Calculated properties

Within r²SCAN, CsRb2ScTa2O8 (P-3m1) is found to have an average volume per atom of 18.2 Å^3/atom.

Within HSE06, rhombohedral potassium actinium oxide KAcO2 (R-3m) is found to have an average volume per atom of 20.2 Å^3/atom.

tetragonal Ta-Rh-Co-Al compound TaRhCoAl (P4mm) was studied in PBE, where its average volume per atom equals 13.8 Å^3/atom.

Within HSE06, tetragonal Th2AsON (I-4m2) is found to have an average volume per atom of 19.4 Å^3/atom.

Measurements on Cu (Fm-3m) at ambient pressure find a volume of 11.81 Å³/atom (diffraction). Within EAM (force field), fcc Cu (P = 12 GPa) is found to have an average volume per atom of 11.0 Å^3/atom.

Experimentally, Hg3OCl (C2/c) has a volume of 22.50 Å³/atom (diffraction). Within r2SCAN+rVV10, triclinic Hg3OCl (P-1) is found to have an average volume per atom of 23.3 Å^3/atom.

Within EAM (force field), gamma-TiAl is found to have an average volume per atom of 16.7 Å^3/atom.

triclinic IBrCl2 (P-1) was studied in rev-vdW-DF2, where its average volume per atom equals 31.7 Å^3/atom.

In the lab, Ag3Mg (Pm-3m) shows a volume of 17.34 Å³/atom (diffraction). L12 Ag3Mg was studied in MACE-MPA-0 (machine-learned potential), where its average volume per atom equals 18.1 Å^3/atom.

Within r²SCAN, tetragonal Ni-Pt-Cu compound NiPt2Cu (P4/mmm) is found to have an average volume per atom of 13.3 Å^3/atom.

When unstrained GaAs (F-43m) is measured, the volume is 22.59 Å³/atom (diffraction). zinc-blende GaAs (F-43m) (+1.2% uniaxial strain along [110]) was studied in bond-order (force field), where its average volume per atom equals 22.8 Å^3/atom.

KPtAg (P4/mmm) was studied in r²SCAN, where its average volume per atom equals 34.2 Å^3/atom.

Within r2SCAN+D3(BJ), NbRuRhCu (P4mm) is found to have an average volume per atom of 14.0 Å^3/atom.

In the lab, ZrN (Fm-3m) shows a volume of 11.99 Å³/atom (diffraction). rock-salt ZrN (Fm-3m) was studied in PBEsol, where its average volume per atom equals 11.8 Å^3/atom.

Within r²SCAN, orthorhombic titanium iron hydride TiFeH4 (Cmcm) is found to have an average volume per atom of 6.5 Å^3/atom.

Experimentally, unstrained C (P63/mmc) has a volume of 8.82 Å³/atom (diffraction). graphite (C) (P63/mmc) (ε_biax = +1% in the (0001) plane) was studied in r2SCAN+rVV10, where its average volume per atom equals 8.9 Å^3/atom.

As measured, Pd (Fm-3m) has a volume of 14.71 Å³/atom (diffraction). Within EAM (force field), cubic Pd (Fm-3m) is found to have an average volume per atom of 14.7 Å^3/atom.

In experiments on unstrained Be2C (Fm-3m), the volume is 6.77 Å³/atom (diffraction). Be2C (Fm-3m) (-0.8% uniaxial strain along [111]) was studied in PET-OMAD-S+D3(BJ) (machine-learned potential), where its average volume per atom equals 6.5 Å^3/atom.

rhombohedral K2HfAs2O6 (R-3m) was studied in r²SCAN, where its average volume per atom equals 15.6 Å^3/atom.

hexagonal titanium phosphide TiP (P63/mmc) was studied in LDA, where its average volume per atom equals 14.7 Å^3/atom.

Within PBEsol, NbP (I41md) (-0.75% biaxial strain in the (100) plane) is found to have an average volume per atom of 15.4 Å^3/atom.

As measured, BP (F-43m) at ambient pressure has a volume of 11.68 Å³/atom (diffraction). wurtzite BP (P63mc) (P = 6 GPa) was studied in PET-OMat-S+D3(BJ) (machine-learned potential), where its average volume per atom equals 11.1 Å^3/atom.

Measurements on unstrained ZnSe (F-43m) find a volume of 22.76 Å³/atom (diffraction). Within PBEsol, zinc-blende ZnSe (F-43m) (ε_biax = +2% in the (001) plane) is found to have an average volume per atom of 22.6 Å^3/atom.

Within r²SCAN, Pa2UAl (P42/mmc) is found to have an average volume per atom of 22.6 Å^3/atom.